With r2SCAN, we obtain for rhombohedral Ba₄Mo₂ReO₁₂ in R3̄m, No. 166 a theoretical VBM–CBM gap of 0.28 eV.
With HSE06, we obtain for triclinic C₁₇H₉Cl₂NO₃Pb in P1̄, No. 2 a theoretical VBM–CBM gap of 2.27 eV.
With HSE06+D3, we obtain for 3R-molybdenum diselenide (uniaxial [11̄00] strain of +1.5%, laterally clamped) a theoretical VBM–CBM gap of 1.44 eV. As measured, MoSe2 (3-layer polytype, R3m) has an optical gap of 1.51 eV (nanostructure, 2 layers, photoluminescence).
Calculations on orthorhombic NaH₂AsO₄·H₂O in P2₁2₁2₁, No. 19 with HSE06 yield a theoretical VBM–CBM gap of 6.13 eV.
With HSE12s+SOC, we obtain for the (112̄0) surface of rhombohedral LaTlSeTe in R3m, No. 160 (slab thickness = 8.9 Å) a theoretical VBM–CBM gap of 2.01 eV.
Calculations on MnGa2S4 in I-4 (+1.5% biaxial strain in the (001) plane) with HSE06 yield a theoretical VBM–CBM gap of 3.25 eV. Experimentally, unstrained MnGa2S4 (I-4) has a band gap of 3.75 eV (single crystal, along c, spectroscopic ellipsometry).
Calculations on Fe2PoBr8 in C2/m with HSE06 yield a theoretical VBM–CBM gap of 2.14 eV.
Calculations on rhombohedral ordered Ba₀.₂₅Ca₀.₇₅CO₃ in R32, No. 155 with r2SCAN yield a theoretical VBM–CBM gap of 5.41 eV.
With r2SCAN, we obtain for rhombohedral VMn₄Co₁₀Si₅ in R3̄m, No. 166 a theoretical VBM–CBM gap of 0.00 eV.
Calculations on triclinic Gd₃Y₁₃O₂₄ in P1, No. 1 with r2SCAN yield a theoretical VBM–CBM gap of 4.41 eV.
With r2SCAN+D3, we obtain for half-Heusler GdPdBi a theoretical VBM–CBM gap of 0.26 eV. Measurements on GdPdBi (F-43m) find a band gap of 0.07 eV (polycrystal, thermal activation of resistivity above room temperature).
Calculations on benjaminite Ag₃Bi₇S₁₂ with r2SCAN+rVV10 yield a theoretical VBM–CBM gap of 0.74 eV.
Calculations on hexagonal nickel germanide in P6/mmm, No. 191 with PBEsol yield a theoretical VBM–CBM gap of 0.00 eV.
Calculations on orthorhombic ordered CSi₀.₅Ge₁.₅ in Imm2, No. 44 with HSE06 yield a theoretical VBM–CBM gap of 0.00 eV.
With LDA, we obtain for tetragonal Ag₂CdGeS₄ in I4̄2m, No. 121 (+1% [100] uniaxial strain) a theoretical VBM–CBM gap of 0.37 eV. Experimentally, unstrained Ag2CdGeS4 (orthorhombic, Pna2_1, Pna21) has a band gap of 2.32 eV.
Calculations on rhombohedral Cu₃In₂Sn₃ in R3̄m, No. 166 (lattice fixed to that of Ag₃In₂Sn₃) with HSE06 (remark: doubtful: it relaxed to a cell whose proportions differ from the given one's by over 8%) yield a theoretical VBM–CBM gap of 0.00 eV.